Simulation summary

compound, symmetry, case, method, remark, result, measured
La2CF2(01-11) surface, "P-3m1, no. 164", "F-terminated, with La beneath", DFT (r2SCAN), -, vertical relaxation of surface fluorine (negative towards the centre of the slab) 0.04 Å, -
AgCo(SeO3)2, "R3, no. 146", -, r2SCAN+U, -, maximum atomic magnetic moment μ_max 1.84 μ_B; μ_0M_s 0.00 T, -
Pb2Sb2O7, Ima2, -, DFT (r2SCAN), -, average electron effective mass 0.86 m0, -
BaSr2ZnTe4, P2/m, -, PBEsol+D3(BJ), doubtful: it includes the strain energy of another functional's geometry, formation energy per atom -1.16 eV/atom, -
Yb2AmTaO6, "P21/c, no. 14", -, hybrid DFT (HSE06), -, computed E_g 0.65 eV, -
wurtzite cadmium selenide, "P63mc, no. 186", -, r2SCAN+D4, -, shear modulus (isotropic average) 14.6 GPa; aggregate Young's modulus 40.1 GPa; isotropic transverse contraction ratio 0.374; C11 73.6 GPa; C12 45.8 GPa; C13 38.8 GPa, "shear modulus 15 GPa (polycrystal, 298 K), Young's modulus 50 GPa, Poisson's ratio 0.37, C11 74.1 GPa, C12 45.16 GPa (hexagonal, single crystal, 298 K), C13 39.26 GPa (single crystal, 300 K)"
Ca16Mg12Zn, "Cm, no. 8", -, DFT (r2SCAN), -, formation energy per atom -0.04 eV/atom, -
BaNbS3, "Pm-3m, no. 221", -, DFT (r2SCAN), -, spin polarization ratio at the Fermi level 4 %, -
Cs2LiCrS4, Fddd, -, r2SCAN+rVV10, -, volume per atom 29.0 A^3/atom, -
Ba2MoO5, "Pna21, no. 33", -, DFT (r2SCAN), -, main Raman peak position 814 cm^-1; percentage of the total Raman spectral area in the strongest line 16; Raman efficiency of the strongest peak 270 ×10⁻⁹ per cm per sr; Raman efficiency summed over all modes 1700 ×10⁻⁹ per cm per sr; ⟨ε_∞⟩ 4.29, -
Sc6Ga2CN, "Fm-3m, no. 225", -, DFT (r2SCAN), -, bare plasma frequency ω_pl 2.36 eV; RMS Fermi velocity 3.20 ×10⁵ m/s; resistivity–mean free path product (ρλ) 29.1 ×10⁻¹⁶ Ω m², -
Ta5B6, "Cmmm, no. 65", -, DFT (r2SCAN), -, phonon cutoff frequency 781 cm^-1; centroid of the phonon DOS 401 cm^-1; θ_D (from mean phonon frequency) 770 K; widest phononic band gap 227 cm^-1; zero-point energy 74.6 meV/atom; isochoric specific heat capacity (298 K) 0.203 kJ/(kg K), -
Sr2Rh5B2, "R-3m, no. 166", -, DFT (r2SCAN), -, interband imaginary permittivity ε″ at 0.5 eV 69; interband imaginary permittivity ε″ at 0.75 eV 46; interband imaginary permittivity ε″ at 1 eV 41; interband imaginary permittivity ε″ at 1.25 eV 27; interband imaginary permittivity ε″ at 1.5 eV 18; interband imaginary permittivity ε″ at 2 eV 13, -
ZrRu4Si3, "P4/mmm, no. 123", at the lattice parameters of ZrRu4Al3, DFT-LDA, -, DOS within ~0.2 eV of E_F 0.216 states/eV per atom, -
BP(110) (F-43m) on top of CsHgF3(110) (Pm-3m), -, -, r2SCAN+rVV10 with HSE06 band edges, -, ΔE_v (film relative to the substrate) 1.21 eV; ΔE_c (film relative to the substrate) 0.827 eV, -
MnNiF6, R-3, -, DFT (PBEsol), -, C44 58.34 GPa; largest local spin magnetic moment μ_spin 2.582 μ_B; VRH Poisson's ratio 0.108; polycrystalline longitudinal elastic wave velocity v_l 4.652 km/s; shear sound speed (polycrystalline) 3.083 km/s; Debye temperature from elastic wave velocities 444.4 K, -